DFT results

## Ca3Au2Sn3 intermetallic [Cmcm, no. 63]
r²SCAN results
density of states at the Fermi level with spin-orbit coupling: 0.36 per eV per atom

## potassium monophosphide (KP) [P212121, no. 19]
r2SCAN and r2SCAN+rVV10 results
remark: signs depend on the cell's orientation
electrooptic constant r41: 0.96 pm/V
electrooptic constant r63: 0.65 pm/V
electrooptic constant r52: 0.41 pm/V

## plutonium vanadium oxide PuVO5 [C2/c, no. 15]
r2SCAN+U results
O 2p electron count per atom (filled states): 4.6
VBM-referenced center of mass of the occupied O 2p partial DOS: -2.53 eV

## hexagonal nickel monoselenide, (20-21) face
r²SCAN results
surface energy σ: 0.75 J/m2

## magnesium tin vanadium oxide Mg2SnVO6 [P1, no. 1]
r2SCAN+U results
CB effective mass me* at 8° from the a* direction: 1.6 m0
effective mass of electrons at an angle of 11° to [01−1]: 2.4 m0
effective mass of electrons at an angle of 13° to [011]: 2.9 m0

## silver cadmium gallium selenide AgCd2GaSe4 [I-42m, no. 121], n-type conduction
HSE06 with spin–orbit coupling results
Seebeck coefficient at 600 K and a carrier concentration of 1e+18 cm⁻³: -314 uV/K
Seebeck coefficient at 600 K and a carrier concentration of 1e+19 cm⁻³: -138 uV/K
Seebeck coefficient at 600 K and a carrier concentration of 1e+20 cm⁻³: -43 uV/K

## Ag6SeS2 [C2/m, no. 12]
HSE results
computed bandgap: 0.72 eV

## Sr3Mg7Zn4 intermetallic [C2/m, no. 12]
r²SCAN results
C_abs/V of a small sphere in water (400–700 nm): 22 μm²/μm³
C_abs/V of a small sphere in water (700–1350 nm): 3.3 μm²/μm³

## potassium silver copper chloride K2AgCuCl6 [C2/m, no. 12]
r2SCAN+U+rVV10 results
Cl 3p electron count per atom (filled states): 5.6
chlorine 3p band centre (filled states only, Fermi level at zero): -2.44 eV

## CaYAu2Ga4 [Amm2]
r²SCAN results
44 component of the elastic stiffness tensor in Voigt notation: 43.0 GPa
55 component of the elastic stiffness tensor in Voigt notation: 56.2 GPa
66 component of the elastic stiffness tensor in Voigt notation: 70.4 GPa

## C8N4S3 [P21/c, no. 14]
r2SCAN+rVV10 results
effective electron mass in the b direction: 3.1 m0
electron m* at 15° relative to the c axis: 5.3 m0
CB effective mass me* at 15° from the a* direction: 29 m0

## B1 cadmium(II) telluride, biaxial ε∥ = -1.5%, (111) plane
vdW-DF3-opt2 results
V/N: 27.3 Å³ per atom
experimental value: unstrained CdTe (F-43m): volume 34.01 Å³/atom (diffraction)